Simulation summary

Boltzmann equation in the hybrid HSE06 run on stishovite (SiO2) in P42/mnm finished: max/min LTC anisotropy at 300 K (DFT-HSE06 + BTE) = 1.85, LTC in the most thermally resistive direction at 300 K from the phonon Boltzmann equation at the HSE06 level = 67.80 W m⁻¹ K⁻¹, mean phonon Γ/ω (HSE06, 300 K) = 0.5 %, HSE06-BTE ⟨κl⟩ at 300 K = 87.10 W m⁻¹ K⁻¹; vs observed: thermal conductivity = 80 W/(m K) (single crystal, 295 K, time-domain thermoreflectance)